[measured] CdNi3C (Pm-3m, Z = 1, powder): volume of the conventional unit cell = 56.62 Å³, or 11.32 Å³ per atom
[measured] Lu2O2Bi (ThCr2Si2 type, I4/mmm, Z = 2, polycrystal, oxygen-deficient, nominal Lu2O0.7Bi2.0, powder XRD Rietveld): volume of the conventional unit cell = 188.6 Å³, or 18.86 Å³ per atom